Hf2Ni2Au(100) slab (#127), thickness t = 6.9 Å by LDA -> calculated band gap 0.00 eV
CeAsS (#62) by HSE -> calculated band gap 0.00 eV
famatinite (Cu3SbS4) by r2SCAN+rVV10 -> calculated band gap 0.00 eV; vs expt.: band gap = 0.74 eV (famatinite, 298 K)
Cs5AuBr4(110) slab (#139), thickness t = 14.4 Å by HSE -> calculated band gap 3.52 eV
La2MoO6 (#148) by r²SCAN -> calculated band gap 2.86 eV; vs expt.: La2MoO6 (I-42m): band gap = 3.65 eV (powder, absorption edge from reflection spectrum)
HfZrSi2O8 (#119) by HSE -> calculated band gap 6.54 eV
Ag3P11 (#8), ε_biax = -1% in the (100) plane by HSE -> calculated band gap 1.44 eV
BaSn3S4 (#6) by HSE -> calculated band gap 1.26 eV
Ca2La4Sn2CN (#139) by LDA (VWN) -> calculated band gap 0.00 eV
HgGeS3 (#2) by r2SCAN+rVV10 -> calculated band gap 2.13 eV
Tl2UO6 (#150) by r²SCAN -> calculated band gap 1.59 eV
CePt4In (#216), ε_biax = -1% in the (001) plane by HSE -> calculated band gap 0.00 eV; vs expt.: unstrained CePt4In (cubic, F-43m): band gap = 0 eV (a metal, no gap)
La2Zn5Al3 (P-4m2), at 3 GPa by GGA-PBEsol -> calculated band gap 0.00 eV
SrMg4S3O2 (#8) by mTASK -> calculated band gap 4.94 eV
Hf(CN2)2 (Pbcn) by DD-r2SCANH with spin-orbit coupling -> calculated band gap 4.99 eV
AcCrO4F (C2/m) by HSE -> calculated band gap 4.08 eV
Li14Mg4Cd2ZnSi7Te28 (#82) by HSE -> calculated band gap 2.50 eV
Mg2NiO3 (#71) by HSE -> calculated band gap 5.24 eV
V4SbSe8(001) slab (#216), thickness t = 15.3 Å by HISS -> calculated band gap 0.00 eV
orthorhombic-I zirconium dioxide (#61) by HSE -> calculated band gap 5.38 eV; vs expt.: ZrO2 (phase not stated): band gap = 5.8 eV (indirect)
TiGe (#11) by PBEsol+DMFT -> calculated band gap 0.00 eV
Ga4Te3Se3 (P1), at 2 GPa by HSE -> calculated band gap 2.00 eV
C18H10Cl2O2S2 (#2), uniaxial strain ε = +1.5% along [100] by DD-PBE0 -> calculated band gap 2.95 eV; vs expt.: unstrained C18H10Cl2O2S2 (P-1): optical gap = 2.08 eV (295 K, optical spectroscopy)
MgMn5Ti(PO4)6 (P1) by HSE -> calculated band gap 2.03 eV